{"formula": "ordered Cs0.5Li0.5ZnCl3", "sg": "C2/c", "xc": "r²SCAN+rVV10", "volume [Å^3/atom]": 26.4}
{"formula": "LiCaRhF6", "sg": "P-31c", "xc": "r2SCAN", "volume [Å^3/atom]": 12.6}
{"formula": "Ca2Mg4NiS7", "sg": "R-3m", "xc": "r2SCAN", "volume [Å^3/atom]": 18.6}
{"formula": "Sr2FeAuS4", "sg": "P4_2/mmc", "xc": "r2SCAN", "volume [Å^3/atom]": 26.0}
{"formula": "C2H6Zn", "sg": "P21/c", "xc": "r²SCAN+rVV10", "volume [Å^3/atom]": 9.2, "lab value": "volume = 10.61 Å³/atom (150 K, diffraction)"}
{"formula": "Sc5Sb2As", "sg": "Pnma", "xc": "r2SCAN", "volume [Å^3/atom]": 22.0}
{"formula": "Ti3SnN", "sg": "P4/mmm", "xc": "PBEsol", "volume [Å^3/atom]": 14.4}
{"formula": "CsTmCdTe3", "sg": "Cmcm", "xc": "revPBE", "volume [Å^3/atom]": 40.8, "lab value": "volume = 36.54 Å³/atom (293 K, diffraction)"}
{"formula": "Mn2FeCo", "sg": "C2/m", "case": "2 + 2 superlattice", "xc": "r2SCAN", "volume [Å^3/atom]": 10.2}
{"formula": "GdRh2B2C", "sg": "I4/mmm", "xc": "r2SCAN", "volume [Å^3/atom]": 12.4}
{"formula": "wurtzite cadmium telluride", "sg": "P6_3mc", "case": "+0.75% equibiaxial strain in (11-20)", "xc": "r2SCAN", "volume [Å^3/atom]": 35.6, "lab value": "unstrained CdTe (F-43m): volume = 34.01 Å³/atom (diffraction)"}
{"formula": "NaClF", "sg": "I4/mmm", "case": "+1.6% equibiaxial strain in (110)", "xc": "r2SCAN", "volume [Å^3/atom]": 17.3}
{"formula": "Mg4Au4Al3Ga", "sg": "P-43m", "xc": "PET-OMAD-S (machine-learned potential)", "volume [Å^3/atom]": 19.7}
{"formula": "Mg2HgZn3O6", "sg": "P3m1", "xc": "PBEsol", "volume [Å^3/atom]": 12.6}
{"formula": "Zr3AgZn2", "sg": "P4/mmm", "xc": "PET-MAD-S 1.6 (machine-learned potential)", "volume [Å^3/atom]": 18.9}
{"formula": "yttrium monochloride (YCl)", "sg": "R-3m", "xc": "r²SCAN+rVV10", "volume [Å^3/atom]": 27.7}